Computed values

With HSE06, we obtain for Cs₃Ag₃Sb₂ in R3̄m a computed minimum vertical gap between the valence and conduction bands of 1.97 eV.
With r2SCAN+rVV10, we obtain for GdScSi in P4/nmm a maximum on-site magnetic moment of 7.37 Bohr magnetons, a volume magnetization μ0M of 1.49 T, a spin polarization ratio at the Fermi energy (absolute value) of 40 % and an energy by which FM order is favored over the best competing order of 16 meV per magnetic atom.
Calculations on an isolated sheet of In₃Ga₅Se₈ in Cm (1 ML) with PET-OMAD-S+D3(BJ) (machine-learned potential) yield a cleavage energy of 0.47 J/m2.
Calculations on the (110) surface of zinc-blende BP in F-43m (6.4 Å film) with PBE yield a surface electron affinity χ of 5.14 eV.
Calculations on VClF₂ in P4₂/mnm with r2SCAN yield a current spin polarization along the optimal direction of 0.0 %, a maximum altermagnetic splitting ΔE_max of 0.00 eV, a mean altermagnetic spin-splitting energy ⟨ΔE⟩ of 0.000 eV and an energy gain of the most stable altermagnetic configuration over the lowest non-altermagnetic one of -136.9 meV per magnetic atom.
With HSE06@PBE, we obtain for HfSiC₂ in P3m1 (at p = 6 GPa) a computed minimum direct band gap of 2.075 eV.
Calculations on SrY₄Ge₃ in P6̄c2 with r2SCAN yield a density ρ of 5.17 g/cm³, an energy relative to competing phases of 47 meV atom⁻¹, a cohesive energy per atom of 4.58 eV/atom and a DOS(EF) of 0.11 per eV per atom.
Calculations on TlBr in Cmcm with PBE yield a density ρ of 6.43 g/cm³, an energy relative to competing phases of 21 meV atom⁻¹ and a cohesive energy per atom of 2.55 eV/atom. As measured, TlBr (CsCl type, Pm-3m) has a density of 7.56 g/cm³. As measured, TlBr (Pm-3m) has a cohesive energy of 111.5 kcal/mol.
With AM05, we obtain for GaAl₂AsSb₂ in I4̄m2 a conduction-band effective mass of 0.07 m_e.
Calculations on beta-LiAl in Fd-3m with RPBE yield a computed energy band gap of 0.00 eV. Experiment gives LiAl (Fd-3m) a band gap of 0 eV (NaTl type, metallic, no gap).
Calculations on LaAu₄ in I4/mmm with r2SCAN+rVV10, harmonic yield a lowest optical phonon frequency ω_opt(Γ) in r2SCAN (< 0 if imaginary) of 21 1/cm, an ω_max(Γ) (r2SCAN, no LO-TO splitting) of 173 1/cm, a lowest cell-doubling phonon frequency (r2SCAN, negative if imaginary) of -16 1/cm, a frequency of the leading phonon instability in r²SCAN (negative, 0 if no mode is unstable) of -16 1/cm and a maximum phonon energy ħω_max (r²SCAN) of 178 1/cm.
With PBEsol, we obtain for D022 TaAl₃ a (ρλ)_ab of 55.68 10⁻¹⁶ Ω m² and a ρλ product along [001] of 40.53 10⁻¹⁶ Ω m².
With r2SCAN, we obtain for NaMoO2(AsO4) in Pca21 a volume of 13.9 Å³/atom.
With PBE, we obtain for Ti2Ag in I4/mmm (-1.5% biaxial strain in the (001) plane) a D(E) averaged from about 0.2 eV below to about 0.2 eV above EF of 0.780 states/eV per atom, an average vF of 3.096 10⁵ m/s, a total energy per atom referenced to zero strain of 2.279 meV atom⁻¹ and a mean in-plane stress (negative in compression) of -1.140 GPa.
Calculations on K2SnGeH6 in Pm (gap: G0W0, wavelength: 1550, thickness: 500) with r2SCAN+rVV10 with independent particles and G0W0's gap, where absorption reaches 1 per μm (remark: by direct transitions alone, 0.16 eV above the indirect gap) yield a photon energy at which the absorption coefficient reaches 1 μm⁻¹ of 3.94 eV.
Calculations on zinc-blende GaSb in F-43m (-1% uniaxial strain along [001]) with PBEsol yield a volume of 28.4 Å³/atom.
Calculations on the GaAlNAs(112̄0) surface in R3m (slab thickness = 5.4 Å) with r2SCAN+rVV10 (remark: doubtful: it includes the strain energy of another functional's geometry) yield a γ_surf of 0.74 J/m2.
With r2SCAN, we obtain for NaTiTaS₄ in P2/m a maximum on-site magnetic moment of 0.47 Bohr magnetons, a volume magnetization μ0M of 0.00 T, a spin polarization ratio at the Fermi energy (absolute value) of 0.0 % and an energy by which FM order is favored over the best competing order of -4 meV per magnetic atom.
Calculations on Li₂MgC in Fm3̄m with r2SCAN yield a density ρ of 2.09 g/cm³, a cohesive energy per atom of 2.57 eV/atom and a DOS(EF) of 0.012 per eV per atom.
Calculations on ZrAs2S5 in C2 (no spin) with vdW-DF-cx yield a formation energy per atom of -0.67 eV/atom.
Calculations on LaNi2P2 in I4/mmm with r2SCAN yield a volume of 16.0 Å³/atom. Experimentally, it has a volume of 15.47 Å³/atom (diffraction).
With TPSS, we obtain for rock-salt SrO a volume of 17.4 Å³/atom. Experiment gives SrO (Fm-3m) a volume of 17.18 Å³/atom (diffraction).
With PBE, we obtain for GeSi₂O₆ in C222 a volume of 14.8 Å³/atom.
With LDA, we obtain for Zn₂VN₃ in Cmc2₁ a computed minimum vertical gap between the valence and conduction bands of 1.34 eV. Experimentally, Zn2VN3 (alloy, P63mc) has a band gap of 2.15 eV (film, optical transmittance edge).